Computed values

[optB86b-vdW] Mo₄GaS₈ in No. 216: a = 9.745 Å; vs measured: a = 9.73 Å (single crystal, X-ray diffraction)
[HSEsol] Na₂MgC₂O₆ in No. 148: a = 4.900 Å, c-axis length = 16.200 Å; vs measured: a = 4.942, c = 16.406 Å (single crystal, single-crystal X-ray diffraction)
[DFT (PBEsol)] YMnC2 in P63/mmc, P substituting for C, 1 in 16: a = 3.381 Å, c-axis length = 9.505 Å, average distance from the impurity site to its closest neighbour = 1.757 Å, atomic volume change ΔΩ/Ω0 = 2.595 %
[DFT (r2SCAN)] CdMg₃Ge₈ in No. 166: a = 7.854 Å, c-axis length = 14.33 Å, mass density = 4.989 g/cm^3, average nearest-neighbor distance ⟨dNN⟩ = 2.642 Å